Crystal; Symmetry; Theory; Result; expt.
SrLa2Si2; P4/mbm; DFT (r2SCAN); "E_hull 18 meV atom⁻¹; crystal binding energy relative to isolated atoms 4.45 eV atom⁻¹; Fermi-level density of states 0.38 per eV per atom; Sommerfeld parameter γ from the bare DOS at E_F 4.45 mJ/(mol K²); density 4.80 g/cc"; -
UNp5S6; C2/m; DFT (r2SCAN); "E_hull 0.0 meV atom⁻¹; crystal binding energy relative to isolated atoms 5.77 eV atom⁻¹; Fermi-level density of states 0.53 per eV per atom; Sommerfeld parameter γ from the bare DOS at E_F 15.1 mJ/(mol K²); density 9.97 g/cc; formation enthalpy with spin-orbit coupling -1.942 eV atom⁻¹"; -
Ni2UGe2; I4/mmm; DFT (r2SCAN); "E_hull 13 meV atom⁻¹; crystal binding energy relative to isolated atoms 5.03 eV atom⁻¹; Fermi-level density of states 0.54 per eV per atom; Sommerfeld parameter γ from the bare DOS at E_F 6.40 mJ/(mol K²); density 10.3 g/cc; formation enthalpy with spin-orbit coupling -0.523 eV atom⁻¹"; Sommerfeld coefficient = 39.5 mJ/(mol K²) (ThCr2Si2 type)
TiFeGe2; Pbam; DFT (r2SCAN); "E_hull 31 meV atom⁻¹; crystal binding energy relative to isolated atoms 4.63 eV atom⁻¹; Fermi-level density of states 0.50 per eV per atom; Sommerfeld parameter γ from the bare DOS at E_F 4.72 mJ/(mol K²); density 7.18 g/cc"; -
Cd2Ce3As6; P-1; DFT (r2SCAN); "E_hull 16 meV atom⁻¹; crystal binding energy relative to isolated atoms 3.86 eV atom⁻¹; Fermi-level density of states 0.24 per eV per atom; Sommerfeld parameter γ from the bare DOS at E_F 6.3 mJ/(mol K²); density 6.83 g/cc"; -
InZn2La4; R-3m; DFT (r2SCAN); "E_hull 95 meV atom⁻¹; crystal binding energy relative to isolated atoms 3.31 eV atom⁻¹; Fermi-level density of states 0.86 per eV per atom; Sommerfeld parameter γ from the bare DOS at E_F 14.21 mJ/(mol K²); density 6.38 g/cc"; -
Ni15Fe2Ca2; R-3m; DFT (r2SCAN); "E_hull 38 meV atom⁻¹; crystal binding energy relative to isolated atoms 4.45 eV atom⁻¹; Fermi-level density of states 0.86 per eV per atom; Sommerfeld parameter γ from the bare DOS at E_F 38.6 mJ/(mol K²); density 7.50 g/cc"; -
SrCu3; P63/mmc; DFT (r2SCAN); "E_hull 0.0 meV atom⁻¹; crystal binding energy relative to isolated atoms 3.43 eV atom⁻¹; Fermi-level density of states 0.38 per eV per atom; Sommerfeld parameter γ from the bare DOS at E_F 3.56 mJ/(mol K²); density 5.86 g/cc"; -
Bi2ZnBa; I4/mmm; r²SCAN+rVV10; "E_hull 1 meV atom⁻¹; crystal binding energy relative to isolated atoms 2.87 eV atom⁻¹; Fermi-level density of states 0.14 per eV per atom; Sommerfeld parameter γ from the bare DOS at E_F 1.32 mJ/(mol K²); density 8.16 g/cc; formation enthalpy with spin-orbit coupling -0.618 eV atom⁻¹"; Sommerfeld coefficient = 0.48 mJ/(mol K²) (at a low temperature, from the heat capacity, on a single crystal), density = 7.98 g/cm³ (SrZnBi2 type, single crystal, X-ray density, X-ray diffraction)
SnBi2AgS5; Cmc2_1; r²SCAN+rVV10; "E_hull 96 meV atom⁻¹; crystal binding energy relative to isolated atoms 3.34 eV atom⁻¹; Fermi-level density of states 0.27 per eV per atom; Sommerfeld parameter γ from the bare DOS at E_F 5.76 mJ/(mol K²); density 6.24 g/cc; formation enthalpy with spin-orbit coupling -0.265 eV atom⁻¹"; -
Au3InBi2; Cmcm; r²SCAN+rVV10; "E_hull 3 meV atom⁻¹; crystal binding energy relative to isolated atoms 3.29 eV atom⁻¹; Fermi-level density of states 0.33 per eV per atom; Sommerfeld parameter γ from the bare DOS at E_F 4.68 mJ/(mol K²); density 12.85 g/cc; formation enthalpy with spin-orbit coupling -0.072 eV atom⁻¹"; -
Zn5La6; Immm; DFT (r2SCAN); "E_hull 41 meV atom⁻¹; crystal binding energy relative to isolated atoms 3.08 eV atom⁻¹; Fermi-level density of states 1.05 per eV per atom; Sommerfeld parameter γ from the bare DOS at E_F 27.1 mJ/(mol K²); density 6.22 g/cc"; -
PtAu2; I4/mmm; DFT (r2SCAN); "E_hull 31 meV atom⁻¹; crystal binding energy relative to isolated atoms 4.14 eV atom⁻¹; Fermi-level density of states 0.40 per eV per atom; Sommerfeld parameter γ from the bare DOS at E_F 2.82 mJ/(mol K²); density 19.53 g/cc; formation enthalpy with spin-orbit coupling 0.029 eV atom⁻¹"; -
InAg6Ca12; Im-3; DFT (r2SCAN); "E_hull 50 meV atom⁻¹; crystal binding energy relative to isolated atoms 2.60 eV atom⁻¹; Fermi-level density of states 0.78 per eV per atom; Sommerfeld parameter γ from the bare DOS at E_F 34.8 mJ/(mol K²); density 3.54 g/cc"; -
ZnTi2N MAX phase; -; DFT (r2SCAN); "E_hull 39 meV atom⁻¹; crystal binding energy relative to isolated atoms 5.05 eV atom⁻¹; Fermi-level density of states 0.47 per eV per atom; Sommerfeld parameter γ from the bare DOS at E_F 4.44 mJ/(mol K²); density 5.59 g/cc"; -
Ti2Si; P-62m; DFT (r2SCAN); "E_hull 1 meV atom⁻¹; crystal binding energy relative to isolated atoms 5.39 eV atom⁻¹; Fermi-level density of states 0.47 per eV per atom; Sommerfeld parameter γ from the bare DOS at E_F 3.33 mJ/(mol K²); density 4.38 g/cc"; -
WNb3S6; P6_322; DFT (r2SCAN); "E_hull 90 meV atom⁻¹; crystal binding energy relative to isolated atoms 5.62 eV atom⁻¹; Fermi-level density of states 0.18 per eV per atom; Sommerfeld parameter γ from the bare DOS at E_F 4.2 mJ/(mol K²); density 6.12 g/cc; formation enthalpy with spin-orbit coupling -1.116 eV atom⁻¹"; -
RhPd2Te2; Ibam; DFT (r2SCAN); "E_hull 0.0 meV atom⁻¹; crystal binding energy relative to isolated atoms 4.02 eV atom⁻¹; Fermi-level density of states 0.33 per eV per atom; Sommerfeld parameter γ from the bare DOS at E_F 3.85 mJ/(mol K²); density 9.73 g/cc; formation enthalpy with spin-orbit coupling -0.369 eV atom⁻¹"; -
Rh5MoTi6; Cmmm; DFT (r2SCAN); "E_hull 8 meV atom⁻¹; crystal binding energy relative to isolated atoms 5.83 eV atom⁻¹; Fermi-level density of states 0.90 per eV per atom; Sommerfeld parameter γ from the bare DOS at E_F 25.3 mJ/(mol K²); density 8.39 g/cc"; -
Al2Ga5Zn4; Immm; DFT (r2SCAN); "E_hull 122 meV atom⁻¹; crystal binding energy relative to isolated atoms 2.36 eV atom⁻¹; Fermi-level density of states 0.30 per eV per atom; Sommerfeld parameter γ from the bare DOS at E_F 7.7 mJ/(mol K²); density 5.97 g/cc"; -
AlZnMgLa; F-43m; DFT (r2SCAN); "E_hull 97 meV atom⁻¹; crystal binding energy relative to isolated atoms 2.96 eV atom⁻¹; Fermi-level density of states 0.30 per eV per atom; Sommerfeld parameter γ from the bare DOS at E_F 2.80 mJ/(mol K²); density 4.68 g/cc"; -
Rh4MnCa2Sb3; P-4m2; DFT (r2SCAN); "E_hull 39 meV atom⁻¹; crystal binding energy relative to isolated atoms 4.42 eV atom⁻¹; Fermi-level density of states 0.50 per eV per atom; Sommerfeld parameter γ from the bare DOS at E_F 11.7 mJ/(mol K²); density 7.46 g/cc; formation enthalpy with spin-orbit coupling -0.738 eV atom⁻¹"; -
Pt2Ir2La2P3; I-4m2; DFT (r2SCAN); "E_hull 0.0 meV atom⁻¹; crystal binding energy relative to isolated atoms 6.10 eV atom⁻¹; Fermi-level density of states 0.43 per eV per atom; Sommerfeld parameter γ from the bare DOS at E_F 9.18 mJ/(mol K²); density 11.54 g/cc; formation enthalpy with spin-orbit coupling -1.231 eV atom⁻¹"; -
SnAlBa2Te5; Cmc2_1; r²SCAN+rVV10; "E_hull 36 meV atom⁻¹; crystal binding energy relative to isolated atoms 3.84 eV atom⁻¹; Fermi-level density of states 0.35 per eV per atom; Sommerfeld parameter γ from the bare DOS at E_F 7.38 mJ/(mol K²); density 5.54 g/cc; formation enthalpy with spin-orbit coupling -1.149 eV atom⁻¹"; -